With r²SCAN+rVV10, we obtain for orthorhombic Tl2MgTe2 in #72 a volume of 34 Å³/atom.
Calculations on tetragonal ScRh4ZnGa2 in #123 with DFT-r2SCAN yield a reflectance (450 nm) of 44 %, a reflectance (550 nm) of 51 %, a reflectance (633 nm) of 48 % and a reflectance (650 nm) of 48 %.
With r²SCAN+rVV10, we obtain for a (001) slab of monoclinic KCuTeO5 in #11 a surface ionization energy of 4.3 eV.
Calculations on cubic SrF2 in Fm-3m with DFT-PBEsol yield an elastic constant C33 of 126 GPa, an elastic constant C44 of 31.6 GPa and an elastic constant C66 of 31.6 GPa. Experimentally, it has a C44 of 31.9 GPa (298 K, ultrasonic pulse superposition).
Calculations on antisite As on the P sublattice (As_P) in monoclinic Zn2Si2AsP3 in #5 (4c site (0.25, 0.76, 0.27), most favorable growth conditions for this defect) with r²SCAN with HSE06 band edges yield a formation energy with Fermi level in mid gap of 0.04 eV.
With DFT (LDA), we obtain for tetragonal CoRu2Au in #123 (remark: doubtful) a net moment of 0.2 μB/atom.
Calculations on trigonal LiMgSc5V2N8 in #156 with DFT-r2SCAN yield a largest atomic moment of 1.51 μB, a magnetisation of 0.13 T, a size of the spin polarisation at Fermi level of 89 % and a lead of parallel spins over the best other order of -27 meV per magnetic atom.
Calculations on tetragonal Cu2Ag5 in #139 with DFT-r2SCAN yield a field gradient Vzz (Cu) of -0.27 ×10²¹ V/m², a field gradient's asymmetry (Cu) of 0.00, a quadrupole coupling size (Cu) of 1.42 MHz and a highest NQR line (Cu) of 0.709 MHz.
Calculations on cubic NaThCoH6 in #216 with DFT-r2SCAN yield a distance to the next valence band of its spin of 0.14 eV.
With HSE06 + spin-orbit coupling, we obtain for Sr2Ca2Bi2Se in I4/mmm a undoped Seebeck coefficient (a, 300 K) of -648 μV/K, a undoped Seebeck coefficient (a, 600 K) of -325 μV/K and a undoped Seebeck coefficient (a, 900 K) of -205 μV/K.
With PBEsol + spin-orbit coupling, we obtain for Ta3Sn in Pm-3n an electron phonon coupling lambda of 2.13, a three lowest branches share of lambda of 33 %, a superconducting temperature of 21 K, a superconducting temperature anisotropic of 19 K, a superconducting temperature by McMillan's formula of 17 K and a superconducting temperature by Allen and Dynes formula of 20 K. When it is measured, the superconducting temperature is 8.35 K (A15, highly ordered).
Calculations on orthorhombic AuSnTe in #29 with r²SCAN+rVV10 yield an interband ε2 (3 eV) of 21 and an interband ε2 (5 eV) of 5.7.
With WC, we obtain for trigonal HgCd3Se2Te2 in #156 a volume of 31 Å³/atom.
Calculations on Mn2OF3 in Pnma with r²SCAN+U yield a mean Bader charge (Mn) of 1.79 e, a mean Bader charge (O) of -1.17 e and a mean Bader charge (F) of -0.80 e.
With DFT-r2SCAN, we obtain for trigonal K2Sn2Si2O7 in #164 (calculated at 300 K) a lattice thermal conductivity within one 100 nm grain (a) of 3.5 W/(m K), a lattice thermal conductivity within one 100 nm grain (b) of 3.5 W/(m K) and a lattice thermal conductivity within one 100 nm grain (c) of 1.6 W/(m K).
With DFT-r2SCAN, we obtain for monoclinic LaPt2Al3 in #12 an electrons per atom (filled shells, La 5d) of 2.1, a band centre from the Fermi level (filled shells, La 5d) of -2.63 eV, an electrons per atom (filled shells, La 4f) of 0.2, a band centre from the Fermi level (filled shells, La 4f) of -2.06 eV, an electrons per atom (filled shells, Pt 5d) of 9.0 and a band centre from the Fermi level (filled shells, Pt 5d) of -3.99 eV.
Calculations on Sn4GeSiC2 in Pm (at 4 GPa) with DFT-HSE06 yield a computed band gap of 0.0 eV.
With HSE06+D3(BJ), we obtain for rhombohedral TaWS2Se2 in #160 a density of states within about 0.2 eV of the Fermi level of 0.278 states/eV per atom.
With DFT-HSE06, we obtain for a neutral Al vacancy in InGa3Al2As6 in P1 (36-atom cell) (remark: doubtful: the run may have ended in a false, metastable or unconverged electronic or spin state) a computed widest gap near the Fermi level of 1.273 eV.
Calculations on monoclinic Sr2NbMoO6 in #14 with r²SCAN+U yield an elastic constant (C46) of 4.1 GPa.
With DFT-r2SCAN, we obtain for tetragonal Ba5Pb3 in #140 a shear modulus of 13.6 GPa, a Young's modulus of 33.5 GPa, a Poisson ratio of 0.23, a density of 5.99 g/cm³, a hydrostatic bulk modulus of 20.6 GPa and a universal anisotropy index of 0.36.
Calculations on cubic SnF3(100) on an orthorhombic RuSb2(010) substrate with r²SCAN+rVV10 with HSE06 band edges yield a valence offset (film less substrate) of -1.85 eV and a conduction offset (film less substrate) of 1.60 eV.
With r²SCAN + spin-orbit coupling, we obtain for electrons in Zn2GeS4 in I-42m a Seebeck coefficient at 300 K (doping 1e+18 per cm³) of -416 μV/K, a Seebeck coefficient at 300 K (doping 1e+19 per cm³) of -243 μV/K, a Seebeck coefficient at 300 K (doping 1e+20 per cm³) of -142 μV/K and a Seebeck coefficient at 300 K (doping 1e+21 per cm³) of -63 μV/K.
With DFT-r2SCAN, we obtain for orthorhombic ScRhZn2 in #59 a bulk modulus of 125 GPa.